Calculated properties

Formula	Symmetry	System	experiment	Theory	Result
Bi12GeO20	I23	-	bulk modulus 63 GPa (powder, synchrotron X-ray diffraction under pressure)	r²SCANh	bulk modulus 64 GPa
CuAu-ordered Ga2AsP	P-4m2	P on As's site, in the growth that favours it most	-	r²SCAN with HSE06 band edges	E_form (E_F at midgap) -0.05 eV
Ga3AgLa	No. 107	-	-	r2SCAN meta-GGA	interband part of Im ε(ω) at a photon energy of 3 eV 17; interband part of Im ε(ω) at a photon energy of 5 eV 7.0
InRh5Sr2B2	No. 127	-	-	r2SCAN meta-GGA	unscreened free-electron (Drude) plasma energy 3.55 eV; ħω of the lowest plasmon 12.72 eV; absorptance averaged over the solar spectrum in the opaque limit 48 %; luminous transmittance of a 10 nm thick film 34 %; spectral width of the indefinite-permittivity range 0.00 eV; avg. Im ε_inter for λ from 800 to 2500 nm 25